{"formula": "CaSr2Sb2", "sg": "P-3m1, #164", "xc": "r²SCAN+rVV10", "B/G ratio": 2.35, "compressional wave velocity [km s⁻¹]": 3.59, "transverse elastic wave velocity vt [km s⁻¹]": 1.87, "mean sound speed [km s⁻¹]": 2.09, "TD [K]": 188, "minimum lattice thermal conductivity κ_min [W/(m K)]": 0.37}
{"formula": "ZnAlNO", "sg": "Pca21", "case": "(100) surface, 11.0 Å film", "xc": "DFT-PBEsol", "VBM depth below vacuum [eV]": 5.6}
{"formula": "Np2Tl2O7", "sg": "C2/m, #12", "xc": "DFT-r2SCAN", "Np spin moment magnitude (with SOC) [μ_B]": 0.80}
{"formula": "FeNiIr4Ga2", "sg": "P4/mmm", "xc": "DFT-r2SCAN", "density of states at the Fermi energy [per eV per atom]": 0.63}
{"formula": "TlGeVTe3", "sg": "P21/m, #11", "xc": "DFT-HSE06", "calculated bandgap [eV]": 0.2}
{"formula": "NaCsSeO4", "sg": "P63, #173", "xc": "DFT-HSE06", "calculated minimum direct energy gap [eV]": 5.92, "calculated band-gap energy (incl. SOC) [eV]": 5.86}
{"formula": "KCuO2", "sg": "Cmcm", "case": "(100) surface, 11.2 Å film", "xc": "r²SCAN+D3(BJ)-ATM", "calculated bandgap [eV]": 0.5}
{"formula": "CuScOS", "sg": "P4/nmm, #129", "xc": "DFT-PBEsol", "lowest optical-branch frequency at the BZ center (negative for an imaginary mode) [cm-1]": 47.74, "relative permittivity εr (electronic contribution, averaged over directions)": 8.882, "polarization-averaged long-wavelength refractive index": 2.980}
{"formula": "amorphous Si60Al27B13 oxide", "xc": "r²SCAN+rVV10", "remark": "a learned potential made the glass", "material density [g/cc]": 2.331, "Young modulus [GPa]": 70.974, "⟨CN_cation⟩": 3.920, "mean nearest-neighbour bond distance [Å]": 1.636, "ΔEf [eV/atom]": -2.946}
{"formula": "NbPaO5", "sg": "P2221, #17", "xc": "r²SCAN shifted to the HSE06 gap", "static index of refraction (electronic only)": 2.13, "optical dielectric constant": 4.54, "index of refraction at 589 nm": 2.19, "Δn(λ → ∞)": 0.106, "birefringence Δn at 589 nm": 0.105, "V-number": 26}
{"formula": "TiCaGeO5", "sg": "C2/c, #15", "case": "CB electrons", "xc": "r²SCAN with spin–orbit coupling", "maximum power factor divided by relaxation time at room temperature [×10¹⁰ W/(m K² s)]": 7.2, "maximum power factor divided by relaxation time at 600 K [×10¹⁰ W/(m K² s)]": 22, "maximum power factor divided by relaxation time at 900 K [×10¹⁰ W/(m K² s)]": 37}
{"formula": "TiSi2O6", "sg": "Pbca", "xc": "DFT-r2SCAN", "c-axis hole effective mass [m0]": 2.0, "effective hole mass parallel to a [m0]": 2.7, "effective hole mass parallel to b [m0]": 37}
{"formula": "zinc-blende CdS", "case": "Mo_i center", "xc": "r²SCAN with HSE06 band edges", "remark": "further charges may be stable", "unpaired-electron count n_unp at a net charge of +4": 2, "unpaired-electron count n_unp at a net charge of +3": 3, "unpaired-electron count n_unp at a net charge of +2": 4, "unpaired-electron count n_unp at a net charge of +1": 5}
{"formula": "Ta3C2P", "sg": "P63/mmc, #194", "xc": "DFT-r2SCAN", "spectral extent of optical hyperbolicity [eV]": 0.00, "⟨ε2^inter⟩ (800–2500 nm)": 53}
{"formula": "As2Se3", "sg": "P-3m1, #164", "case": "under 1 GPa", "xc": "DFT (LDA)", "V/N [Å³ per atom]": 22, "measured": "As2Se3 (P21/c) at ambient pressure: volume 25.62 Å³/atom (diffraction)"}
{"formula": "HfZr2AgN", "sg": "P4/mmm", "xc": "DFT-r2SCAN", "incompressibility [GPa]": 159}